Gallium's electron affinity is 29 kJ/mol.

Germanium's electron affinity is 119 kJ/mol.

The element arsenic has an electron affinity of 78 kJ/mol.

Tables give the electron affinity of selenium as 195 kJ/mol.

What is the electron affinity of bromine? It is 325 kJ/mol.

The electron affinity of krypton is not positive, as its atom forms no stable anion.

Rubidium has an electron affinity of 47 kJ/mol.

For strontium, the electron affinity is 5.0 kJ/mol.

The element yttrium has an electron affinity of 30 kJ/mol.

The electron affinity of zirconium is 42 kJ/mol.